{"formula": "Al1 Ni5", "sg": "Cmmm", "case": "under uniaxial strain of -4.5% in the [001] direction", "xc": "PBEsol+DMFT", "Sommerfeld coefficient [mJ/(mol K²)]": 47.130}
{"formula": "Nb2RuCo3", "sg": "R-3m", "xc": "PBEsol+DMFT", "Sommerfeld coefficient [mJ/(mol K²)]": 32.130}
{"formula": "Ge1 V1 Zr1", "sg": "I4/mmm", "case": "(001) surface plane, 7.2 Å thick film", "xc": "PBEsol+DMFT", "Sommerfeld coefficient [mJ/(mol K²)]": 8.793}
{"formula": "ZrNb2VN4", "sg": "Imm2", "xc": "PBEsol+DMFT", "Sommerfeld coefficient [mJ/(mol K²)]": 11.648}
{"formula": "YRu2Li3", "sg": "P6/mmm", "xc": "PBEsol+DMFT", "Sommerfeld coefficient [mJ/(mol K²)]": 20.874}
{"formula": "Ag1 Al1 Pt1 Rh1", "sg": "F4̄3m", "case": "15 GPa", "xc": "PBEsol+DMFT", "Sommerfeld coefficient [mJ/(mol K²)]": 4.904}
{"formula": "Co1 Ni3 Se4", "sg": "P4̄3m", "xc": "PBEsol+DMFT", "Sommerfeld coefficient [mJ/(mol K²)]": 28.624}
{"formula": "Ir3 Ni2", "sg": "R3̄m", "xc": "PBEsol+DMFT", "Sommerfeld coefficient [mJ/(mol K²)]": 20.885}
{"formula": "NbSn2S2Se4", "sg": "P3m1", "xc": "PBEsol+DMFT", "Sommerfeld coefficient [mJ/(mol K²)]": 12.456}
{"formula": "Fe2CuAl3", "case": "(110) film, about 8 Å thick", "xc": "PBEsol+DMFT", "Sommerfeld coefficient [mJ/(mol K²)]": 47.526}
{"formula": "Al1 B1 Ti3", "sg": "Pm3̄m", "xc": "PBEsol+DMFT", "Sommerfeld coefficient [mJ/(mol K²)]": 8.295}
{"formula": "Mo1 Nb2 P4 Ta1", "sg": "Pmm2", "xc": "PBEsol+DMFT", "Sommerfeld coefficient [mJ/(mol K²)]": 7.368}
{"formula": "CaRhBi", "sg": "Pnma", "xc": "PBEsol+DMFT", "Sommerfeld coefficient [mJ/(mol K²)]": 3.765}
{"formula": "Al5 Cr2 V2", "sg": "Immm", "case": "-1% (001) biaxial strain", "xc": "PBEsol+DMFT", "Sommerfeld coefficient [mJ/(mol K²)]": 50.076}
{"formula": "nickel disulfide (NiS₂)", "sg": "P3̄m1", "xc": "PBEsol+DMFT", "Sommerfeld coefficient [mJ/(mol K²)]": 3.213}
{"formula": "PdNi2InSb", "sg": "P3m1", "case": "+2% biaxial strain in the (0001) plane", "xc": "PBEsol+DMFT", "Sommerfeld coefficient [mJ/(mol K²)]": 8.390}
{"formula": "Be1 Cu1 Hg1 Se3", "sg": "Imm2", "xc": "PBEsol+DMFT", "Sommerfeld coefficient [mJ/(mol K²)]": 5.334}
{"formula": "Mg1 Ni4 P2", "sg": "R3̄m", "case": "(112̄0) surface plane, 3.8 Å thick film", "xc": "PBEsol+DMFT", "Sommerfeld coefficient [mJ/(mol K²)]": 15.876}
{"formula": "As2 Ni3 Sb2", "sg": "P2₁/c", "xc": "PBEsol+DMFT", "Sommerfeld coefficient [mJ/(mol K²)]": 8.603}
{"formula": "Ca2NiAu3Ga4", "sg": "P-4m2", "case": "+1.2% biaxial strain in the (100) plane", "xc": "PBEsol+DMFT", "Sommerfeld coefficient [mJ/(mol K²)]": 11.94}
{"formula": "Ca2 Ni1 Rh1 Zn1", "sg": "Imm2", "case": "3 GPa", "xc": "PBEsol+DMFT", "Sommerfeld coefficient [mJ/(mol K²)]": 5.190}
{"formula": "Mo4 Ti1", "sg": "R3̄m", "xc": "PBEsol+DMFT", "Sommerfeld coefficient [mJ/(mol K²)]": 6.565}
{"formula": "Co4 Ni1", "sg": "I4/m", "case": "(110) surface plane, 3.9 Å thick film", "xc": "PBEsol+DMFT", "Sommerfeld coefficient [mJ/(mol K²)]": 183.95}
{"formula": "MgCuNiAl", "sg": "F-43m", "xc": "PBEsol+DMFT", "Sommerfeld coefficient [mJ/(mol K²)]": 3.596}
{"formula": "Co2 Mg1 Ta1", "sg": "Fm3̄m", "case": "fixed MgZrCo₂ cell", "xc": "PBEsol+DMFT", "Sommerfeld coefficient [mJ/(mol K²)]": 21.432}
{"formula": "Co2 Hf1 P2", "sg": "P3̄m1", "case": "(112̄0) surface plane, 12.7 Å thick film", "xc": "PBEsol+DMFT", "Sommerfeld coefficient [mJ/(mol K²)]": 15.155}
{"formula": "Co3 Mo1", "sg": "I4/mmm", "case": "fixed MoPt₃ cell", "xc": "PBEsol+DMFT", "Sommerfeld coefficient [mJ/(mol K²)]": 73.04}
{"formula": "Al1 Ni8", "sg": "I4/mmm", "xc": "PBEsol+DMFT", "Sommerfeld coefficient [mJ/(mol K²)]": 84.231}
{"formula": "beta-MoB", "sg": "Cmcm", "case": "-0.8% biaxial strain in the (001) plane", "measured": "unstrained MoB (phase not stated): Sommerfeld coefficient 2.32 mJ/(mol K²)", "xc": "PBEsol+DMFT", "Sommerfeld coefficient [mJ/(mol K²)]": 2.228}
{"formula": "Cu1 Pd1 S4 V2", "sg": "P3̄m1", "xc": "PBEsol+DMFT", "Sommerfeld coefficient [mJ/(mol K²)]": 11.624}
{"formula": "La1 Ni2 P2", "sg": "I4/mmm", "case": "6 GPa", "measured": "La1 Ni2 P2 (I4/mmm): Sommerfeld coefficient 7.4 mJ/(mol K²) (at low temperatures, from the heat capacity, on a polycrystal)", "xc": "PBEsol+DMFT", "Sommerfeld coefficient [mJ/(mol K²)]": 4.585}
{"formula": "ordered FeSn₀.₅Si₀.₅", "sg": "P4/mmm", "xc": "PBEsol+DMFT", "Sommerfeld coefficient [mJ/(mol K²)]": 2.800}